Computed values

| Compound | Symmetry | Case | experimental value | Method | Cell volume per atom [A^3/atom] |
|---|---|---|---|---|---|
| SrPb3S4 | R-3m | - | - | PET-OMAD-S (machine-learned potential) | 26 |
| orthorhombic silicon disulfide | - | -1.5% uniaxial strain along [010] | unstrained SiS2 (Ibam): volume 24.96 Å³/atom (diffraction) | r2SCAN+D4 | 24 |
| HoRhGe | Pnma | - | - | r²SCAN | 18 |
| Rb$_{2}$PbNiBr$_{6}$ | Fm-3m | - | - | r2SCAN+U+rVV10 | 33 |